Simulation summary

[DFT (PBE)] CaMg₂Bi₂ (P-3m1, no. 164): volume = 30.7 Å³ per atom [measured: volume = 29.57 Å³/atom (173 K, diffraction)]
[r2SCAN meta-GGA] Sc₃Zn₇Al₂ (R-3m, no. 166): states at the Fermi level = 0.62 per eV per atom
[r2SCAN+rVV10] CuPtS₄ (C2/c, no. 15): electrons per atom (filled shells, Cu 3d) = 9.6, band centre from the Fermi level (filled shells, Cu 3d) = -3.19 eV, electrons per atom (filled shells, Pt 5d) = 8.6, band centre from the Fermi level (filled shells, Pt 5d) = -3.43 eV, electrons per atom (filled shells, S 3p) = 4.3, band centre from the Fermi level (filled shells, S 3p) = -4.62 eV
[r2SCAN meta-GGA] La₃PtIn (C2/m, no. 12): interband ε2 (3 eV) = 9.1, interband ε2 (5 eV) = 7.0
[r2SCAN meta-GGA] Ba₃Cu₃Si₂ (R-3m, no. 166): elastic constant (C11) = 71.3 GPa, elastic constant (C12) = 27.2 GPa, elastic constant (C13) = 32.5 GPa, elastic constant (C33) = 84.9 GPa, elastic constant (C44) = 26.1 GPa, elastic constant (C14) = -16.2 GPa
[r2SCAN meta-GGA] La₅Ni₂Cu₅ (Cmcm, no. 63): bulk modulus = 58 GPa
[r2SCAN+U] MgFeVO₄ (P4₁, no. 76): energy above hull = 15 meV/atom, density = 4.31 g/cm³
[r2SCAN+rVV10] CsICl₂ (R-3m, no. 166), at 300 kelvin: lattice thermal conductivity (a) = 0.57 W/(m K), lattice thermal conductivity (b) = 0.57 W/(m K), lattice thermal conductivity (c) = 1.0 W/(m K)
[r2SCAN meta-GGA] Sr₂Pt₃O₈ (R-3m, no. 166), (20-25)-oriented surface, terminated by Sr over 4 O: empty surface states below conduction bottom = 1.01 eV, tensile surface stress averaged over directions = 0.7 N/m
[PET-MAD-S 1.6 (machine-learned potential)] Cd₅S₂Se₂Te (R3m, no. 160): shear modulus (Hill average) = 15.89 GPa, Young's modulus (Hill average) = 43.05 GPa, elastic constant C11 = 72.05 GPa, elastic constant C12 = 41.28 GPa, elastic constant C13 = 34.49 GPa, elastic constant C33 = 79.52 GPa
[r2SCAN+rVV10] Cs₂GeTe₃ (C2/m, no. 12): computed least direct gap with spin-orbit coupling = 0.98 eV
[SevenNet-0 (machine-learned potential)] RbKNa₂SeS (Imm2, no. 44): volume = 29.5 Å³ per atom